CdZnS$_{2}$ (R3m), -1.6% uniaxial strain along [0001] by PBEsol (remark: without LO-TO splitting) → highest zone-center phonon 330 cm-1
TiRhSn (Cm) by r2SCAN → electronic permittivity 25.1, ionic permittivity 11.2, refractive index 5.01, birefringence 0.155, reflectance below the gap 0.445, electronic polarisability 11.8 Å³ per formula unit
β-Si$_{3}$N$_{4}$, +2.25% shear strain between [0001] and [11-20] by GFN1-xTB (tight binding) → lowest optical phonon at the zone centre (negative if imaginary) 146.2 cm⁻¹
β-TiCl3 (P63/mcm) by r²SCAN+U+rVV10 → electron effective mass 9.00 m_e
SrZn$_{3}$S$_{4}$ (P4/mmm) by AK13 (remark: doubtful) → hole mass (harmonic mean over directions) 1.056 m_e
RbLaMo$_{2}$O$_{8}$ (P4/nnc) by r2SCAN → quadrupole coupling size (La) 37.7 MHz, highest NQR line (La) 8.09 MHz, field gradient Vzz (Mo) -4.86 ×10²¹ V/m², field gradient's asymmetry (Mo) 0.00, quadrupole coupling size (Mo) 2.58 MHz, highest NQR line (Mo) 0.775 MHz
Fm$\bar{3}$m TbAs (100)/Fd$\bar{3}$m MgAl$_{2}$O$_{4}$ (100) by r²SCAN+rVV10 with HSE06 band edges (remark: this method failed a lab check: a barrier's change between two metals on one substrate; 4f levels left out) → electron barrier 2.86 eV, hole barrier 4.41 eV
C$_{4}$N$_{6}$ (Cmce) by r²SCAN+rVV10 → formation energy 0.68 eV/atom
Ni3B2 (Immm) by PET-OMat-S (machine-learned potential) → shear modulus (Hill average) 73.12 GPa, Young's modulus (Hill average) 199.4 GPa, Poisson's ratio (Hill average) 0.364, longitudinal speed of sound in a polycrystal 6.675 km/s, transverse speed of sound in a polycrystal 3.090 km/s, elastic Debye temperature 506.3 K
CsPbO$_{6}$I (P312), at 10 GPa by LDA → calculated band gap 1.82 eV
cubic Na$_{3}$Sb (Fm$\bar{3}$m) by r²SCAN and r²SCAN+rVV10 → electronic permittivity 7.95, ionic permittivity 12.2, refractive index 2.82, birefringence 0.000, reflectance below the gap 0.227, electronic polarisability 17.1 Å³ per formula unit
Cu$_{2}$NiSn (P4/mmm) by r2SCAN → volume 13.4 Å³/atom [lab value: Cu2NiSn (Fm-3m): volume 13.26 Å³/atom (diffraction)]